First-principles data

GGA-PBEsol gives Ag$_{2}$BaSn$_{2}$ (No. 139) (+0.75% biaxial strain in the (100) plane) a volume of 26.3 Å³ per atom. Measurements on unstrained Ag2BaSn2 (I4/mmm) find a volume of 26.26 Å³/atom (diffraction).
r²SCAN gives Ca3Au2Bi (P-3m1) a volume of 26.3 Å³ per atom.